{"formula": "La2MgPd3Sb4 (lanthanum magnesium palladium antimonide)", "sg": "P-4m2", "xc": "r2SCAN", "colour CIELAB (L*)": 74, "colour CIELAB (a*)": 0.00, "colour CIELAB (b*)": -1, "colour CIELAB (C*)": 1}
{"formula": "intermetallic Mn2Ni3Pd3", "sg": "Pmmm", "xc": "r2SCAN", "nearest neighbours (Mn–Ni) [Å]": 2.60, "nearest neighbours (Mn–Pd) [Å]": 2.60, "nearest neighbours (Ni–Pd) [Å]": 2.60}
{"formula": "CdBiSb (cadmium bismuth antimonide)", "sg": "C2", "xc": "r²SCAN+rVV10", "states at the Fermi level [per eV per atom]": 0.10}
{"formula": "Cs3AlSb2", "sg": "Ibam", "xc": "r²SCAN+rVV10", "band centre from the valence band top (filled shells, Sb 5p) [eV]": -1.27}
{"formula": "intermetallic TiV2Ga3", "sg": "Cmmm", "xc": "r2SCAN", "quadrupole coupling size (V) [MHz]": 2.42, "highest NQR line (V) [MHz]": 0.518}
{"formula": "AgZrSe2", "sg": "P-3m1", "xc": "HISS", "density of states within about 0.2 eV of the Fermi level [states/eV per atom]": 0.351, "mean Fermi velocity [10⁵ m/s]": 5.981, "shear modulus (Hill average) [GPa]": 24.87, "Young's modulus (Hill average) [GPa]": 67.31, "elastic constant C11 [GPa]": 125.3, "elastic constant C12 [GPa]": 52.21}
{"formula": "PuGeF7", "sg": "P21", "xc": "r2SCAN", "electron density of states mass [m_e]": 27, "effective density of conduction states at 300 K [per cm³]": 3.5e+21, "distance to the next conduction band of its spin [eV]": 0.00, "distance to the conduction bottom of the other spin [eV]": 1.56, "hole density of states mass [m_e]": 30, "effective density of valence states at 300 K [per cm³]": 4e+21}
{"formula": "SrAs2O6", "sg": "P-31m", "case": "vacant O site (Va_O), under the most favorable growth conditions for the defect", "xc": "r²SCAN with HSE06 band edges", "formation energy with Fermi level at valence band top (charge +2) [eV]": -3.69, "formation energy with Fermi level at valence band top (charge +1) [eV]": -0.64, "formation energy with Fermi level at valence band top (charge 0) [eV]": 2.46, "formation energy with Fermi level at valence band top (charge -1) [eV]": 6.91, "formation energy with Fermi level at valence band top (charge -2) [eV]": 11.68}
{"formula": "Ga4N2PAs", "sg": "I-42m", "xc": "r2SCAN", "remark": "without LO-TO splitting", "highest zone-center phonon frequency [cm-1]": 509}
{"formula": "GdTeI", "sg": "Pmmn", "xc": "r²SCAN+rVV10", "elongation of the equilibrium shape": 1.589, "flatness of the equilibrium shape": 3.24, "share of the equilibrium shape on its main form of face [%]": 59, "mean surface energy of the equilibrium shape [J/m²]": 0.23, "formation energy of a 5 nm particle [eV per atom]": -1.516, "sphericity of the equilibrium shape": 0.67}
{"formula": "AgF2 (silver fluoride)", "sg": "P21/c", "case": "+1% (001) biaxial strain", "xc": "PET-OMat-S (machine-learned potential)", "volume [Å³/atom]": 16, "experiment": "unstrained AgF2 (Pbca): volume = 13.59 Å³/atom (diffraction)"}
{"formula": "Ac3Cu2GaO9 (actinium copper gallium oxide)", "sg": "P-3m1", "xc": "r²SCAN shifted to the HSE06 gap", "theoretical onset above band gap [eV]": 0.07, "onset of direct absorption at 10 per μm [eV]": 2.24, "direct absorption at 589 nm [per μm]": 4.1, "efficiency of an ideal solar cell 0.5 μm thick by direct absorption [%]": 26.6}
{"formula": "NaY2BiS2 (sodium yttrium bismuth sulfide)", "sg": "P-3m1", "case": "(01-11) surface plane", "xc": "r2SCAN", "surface energy [J/m2]": 0.6}
{"formula": "CaAl2O4", "sg": "P21/c", "xc": "r2SCAN", "free path beyond which half of the heat is carried at 300 K by the Boltzmann equation in r2SCAN [nm]": 14.7, "share of the heat-carrying phonons' scattering that is by four-phonon collisions at 300 K by the Boltzmann equation in r2SCAN [%]": 12.0}
{"formula": "MgGeAl2In2S8", "sg": "Cm", "xc": "HSE06", "theoretical band gap [eV]": 0.7}
{"formula": "Mg2Ti3O8 (magnesium titanium oxide)", "sg": "P63mc", "case": "vacant Ti site (Va_Ti)", "xc": "HSE06", "transition level above valence band (0/-1) [eV]": 1.77, "transition level below conduction band (0/-1) [eV]": 2.62}